[r2SCAN+rVV10] amorphous Sn55Ga25Si20 oxide (remark: a learned potential made the glass; this method failed its lab check; its conductivities tend to be low): Allen–Feldman thermal conductivity κ_AF at T = 600 K = 0.868 W m⁻¹ K⁻¹
[r2SCAN+rVV10] Pm-3m ZrIr3(100) on I4/mmm Sr3Ti2O7(001) (remark: this method failed a lab check: work of separation): work of interfacial separation = 2.44 J/m²
[r2SCAN] hR6-CaSi₂: density of states at the Fermi level = 0.15 per eV per atom
[r2SCAN] Y₃Mg₃Zn₂Ga in P-62m: number of 4p electrons per gallium atom in filled states = 3.4, occupied Ga 4p band centre relative to E_F = -2.04 eV
[r2SCAN] LaAgAl₄Ge₂ in R-3m: density of states at the Fermi level = 0.20 per eV per atom
[r2SCAN] Ti2Co3NiSi4 in C222: V/N = 13 Å3/atom
[r2SCAN+rVV10] CaIn2As2 in P63/mmc: ΔE_hull = 0.0 meV per atom, cohesive energy = 3.50 eV atom⁻¹, crystal density = 5.27 g/cc
[r2SCAN+rVV10] Cmce KO(111) on Fm-3m Mg2Sn(111): work of interfacial separation = 1.04 J/m², shortest nearest-neighbour distance across the interface = 2.08 angstrom, interfacial dipole shift = -3.66 eV
[r2SCAN+U] AgPuRuO6 in C2/c: electric field gradient V_zz at Ag = -4.04 ×10²¹ V/m², silver electric field gradient (EFG) asymmetry parameter = 0.48, electric field gradient V_zz at Ru = -4.21 ×10²¹ V/m², ruthenium electric field gradient (EFG) asymmetry parameter = 0.06, absolute value of eQV_zz/h at the ruthenium nucleus = 46.9 MHz, Ru NQR frequency ν_NQR (highest line) = 14.1 MHz
[r2SCAN] Cu3Sn in P63/mmc, (0001) surface, 4.2 Å film: electron work function = 4.4 eV
[r2SCAN+U] beta-FeMoO₄ in C2/m: V/N = 14 Å3/atom
[r2SCAN] La4O4S3 in Amm2, at 300 K: grain-interior phonon thermal conductivity parallel to a at 100 nm grain size = 4.0 W m⁻¹ K⁻¹, lattice contribution to the thermal conductivity along b within one grain of size 100 nm = 5.4 W m⁻¹ K⁻¹, intragranular κ_lat along the c axis (grain size 100 nm) = 1.9 W m⁻¹ K⁻¹
[r2SCAN] VFeNiPt in I-4m2: total DOS at the Fermi energy calculated with SOC = 0.78 per eV per atom, binding energy per atom relative to free atoms (SOC included) = 5.06 eV atom⁻¹
[HSE12s] Ba2RuO2Se2 in C2/m, (010) surface, 10.0 Å film: magnetic moment = 0.3 μB per atom
[r2SCAN] CaTi₄O₉ in P4/n, 600 K: lattice contribution to the thermal conductivity = 3.2 W m⁻¹ K⁻¹, lattice contribution to thermal conductivity in the isotopically pure limit = 3.2 W m⁻¹ K⁻¹, κ_lat (grain size 100 nm) = 2.9 W m⁻¹ K⁻¹, lattice component of thermal diffusivity = 1.0 mm²/s, isochoric volumetric heat capacity = 3.10 MJ/(m³ K), C_v-weighted anharmonic phonon linewidth as % of frequency = 3.3
[r2SCAN] Sr₂Cu(HSeO₃)₂(SeO₃)₂ in P-1: avg. on-site spring constant k of Sr = 101 N/m, avg. on-site spring constant k of Cu = 229 N/m, avg. on-site spring constant k of H = 248 N/m, avg. on-site spring constant k of Se = 555 N/m, avg. on-site spring constant k of O = 257 N/m
[r2SCAN, at 300 K with vibrations] Hf₃Nb₂Ga₃ in P6₃/mcm: vibrationally corrected r²SCAN volume at 300 K = 18.50 Å3/atom [observed: volume 18.30 Å³/atom (diffraction)]
[r2SCAN] Y4Ir3Ag in P4/mmm (remark: metallic, and in good metals electrons carry most of the heat): bulk/shear modulus ratio = 3.58, speed of sound (longitudinal) = 3.97 km s⁻¹, shear-wave speed c_s = 1.79 km s⁻¹, average sound speed v_avg = 2.02 km s⁻¹, Debye temperature θ_D = 219 K, κ_L,min = 0.56 W m⁻¹ K⁻¹
[r2SCAN] Pd₅AlSb in P4/mmm: electric field gradient V_zz at Al = -0.40 ×10²¹ V/m², aluminum electric field gradient (EFG) asymmetry parameter = 0.00, absolute value of eQV_zz/h at the aluminum nucleus = 1.42 MHz, Al NQR frequency ν_NQR (highest line) = 0.426 MHz, electric field gradient V_zz at Sb = -1.93 ×10²¹ V/m², antimony electric field gradient (EFG) asymmetry parameter = 0.00
[r2SCAN] Nb5ZnB2 in I4/mcm: formation energy per atom = -0.4 eV atom⁻¹
[r2SCAN + SOC] MnHfSnO6 in P42nm: magnetocrystalline anisotropy coefficient = -0.17 MJ/m³, anisotropy energy E_ani = -0.11 meV per magnetic atom
[r2SCAN+rVV10] WMo₂Se₂Te₄ in P-6m2, (0001) biaxial strain, ε = -4.5%: cell parameter a = 3.296 angstrom, lattice parameter c = 21.95 angstrom, crystal density = 8.398 g/cc, average nearest-neighbor distance ⟨d_NN⟩ = 2.633 angstrom, shortest bond length from W to its first coordination sphere = 2.530 angstrom, maximum first-shell W–neighbour separation r_max = 2.530 angstrom
[PBEsol] Sr₂Ag₂MgO₂Se₂ in I4/mmm: formation energy per atom = -1.7 eV atom⁻¹
[HSE06] CeNiV₂O₈ in P-3m1: computed lowest direct bandgap = 3.08 eV
[r2SCAN+U+rVV10] Ba2CuF6 in Cmce: computed electronic band gap = 2.8 eV
[r2SCAN+U] MgFeIrO₆ in P-31c: formation energy per atom = -1.4 eV atom⁻¹
[r2SCAN] MgVB₁₄ in Imma: largest local spin moment inside an integration sphere = 1.37 μ_B, energy by which the best altermagnetic configuration is favored over the best non-altermagnetic one = -23 meV per magnetic atom
[HSE06 + SOC] KSnSb in P6₃mc, p-type transport: highest power factor normalised by the relaxation time at 300 K with a Seebeck coefficient of magnitude no less than 100 microvolts per K = 2.9 ×10¹⁰ W/(m K² s)
[HSE06] Cs2NaLi2Br5 in P1, +3% uniaxial strain along [100], other dimensions held: computed electronic band gap = 5.4 eV
[r2SCAN] Ba₆O₅F(0 1 0) in C2/m, t_film = 17.4 Å: electron work function = 2.4 eV
[r2SCAN] Ba₂PtZn₃ in Fmmm: interband part of Im ε(ω) at a photon energy of 0.5 eV = 50, interband part of Im ε(ω) at a photon energy of 0.75 eV = 36, interband part of Im ε(ω) at a photon energy of 1 eV = 29, interband part of Im ε(ω) at a photon energy of 1.25 eV = 25, interband part of Im ε(ω) at a photon energy of 1.5 eV = 19, interband part of Im ε(ω) at a photon energy of 2 eV = 9.3
[r2SCAN+U] Cu2Ti3W(PO4)6 in P1: electron m* at 13° relative to [10−1] = 24 m₀